Calculated properties

r²SCAN, from the optical spectrum predicts that Li4Pd3Bi3 [I-4m2] has a plasma energy of the free electrons of 5.97 eV. r²SCAN, from the optical spectrum gives 2H-tantalum disulphide a plasma energy of the free electrons of 3.11 eV. In experiments on TaS2 (P63/mmc), the plasma energy is 2.98 eV (roughly, in the basal plane, from the integrated optical conductivity, on a single crystal). r²SCAN, from the optical spectrum predicts that RbZr3C2O2 [P63/mmc] (wavelength: 633, thickness: 10) has a plasma energy of the free electrons of 3.72 eV. r²SCAN, from the optical spectrum predicts that RuSc3C4 [Immm] (wavelength: 633, thickness: 10) has a plasma energy of the free electrons of 3.05 eV. r²SCAN, from the optical spectrum predicts that ω-tungsten diboride has a plasma energy of the free electrons of 5.72 eV. r²SCAN+rVV10, from the optical spectrum predicts that Zr4NCl6 [P-3m1] has a plasma energy of the free electrons of 2.78 eV. r²SCAN+rVV10, from the optical spectrum gives Na2MgHgP [P4/nmm] a plasma energy of the free electrons of 3.77 eV. r²SCAN, from the optical spectrum gives Nb3Ta2 [I4/mmm] a plasma energy of the free electrons of 7.96 eV.